Computed values

Compound & Space group & Case & Functional & Remark & Result & experiment \\
\hline
AuCaF4 & I4/mcm & - & hybrid DFT (HSE06) & - & sizes of the largest moments within atomic spheres (Au) 0.62 μB & - \\
S4Sc2Sr & Pnma & - & DFT (r2SCAN) & - & strongest Raman line 329 cm-1; strongest Raman line percent of area 12; strongest Raman line efficiency 190 ×10⁻⁹ per cm per sr; total Raman efficiency 1500 ×10⁻⁹ per cm per sr; mean electronic permittivity 6.46 & - \\
LuCr0.25Ni0.75O3 & P21/c & random alloy & r²SCAN+U & - & mean sizes of spin moments in atomic spheres (Cr) 1.74 μB; mean sizes of spin moments in atomic spheres (Ni) 1.30 μB & - \\
AgBaBiTe3 & P21/m & - & r²SCAN+rVV10 & - & bulk modulus 34 GPa & - \\
single-layer HfS2 on an In(001) electrode & - & - & r²SCAN+rVV10 & - & unrelaxed work of separation 0.474 J/m²; spacing 3.00 Å; work function of the contact 4.06 eV; change of vacuum level on adding the sheet 1.03 eV & - \\
amorphous Sb31Te62Se7 & - & - & r²SCAN with HSE06's shift & a learned potential made the glass & refractive index at 1550 nm 4.942 & - \\
chalcopyrite AgGaS2 & I-42d & +2.4% strain along [110], no Poisson relaxation & DFT (PBEsol) & - & lowest optical phonon at the zone centre (negative if imaginary) 36.74 cm⁻¹ & - \\
F7PSn & P1 & substitutional S on the F site, Wyck. 1a, frac. coords. 0.03 0.95 0.43 & r²SCAN+rVV10 with HSE06 band edges & further charges may be stable & emission width at 300 K (electron capture at charge 0) 0.77 eV & - \\
ordered Ga0.75Al0.25Se0.625S0.375 & P3m1 & - & DFT (r2SCAN) & - & computed widest gap near the Fermi level 1.349 eV; computed gap between filled and empty levels 1.349 eV & - \\
KMoOsO6 & P-31c & - & CHGNet 0.3.0 (machine-learned potential) & - & highest zone-centre vibration of the computed cell 580.2 cm⁻¹; energy relative to the P312 order -0.044 meV/atom & - \\
Heusler-type Mn3Si & - & - & r²SCAN+D4 & - & volume 11 Å³/atom & volume = 11.71 Å³/atom (diffraction) \\
CeCuNaTe3 & Cmcm & - & r²SCAN+rVV10 & - & mean Bader charge (Na) 0.87 e; mean Bader charge (Ce) 1.66 e; mean Bader charge (Cu) 0.14 e; mean Bader charge (Te) -0.89 e & - \\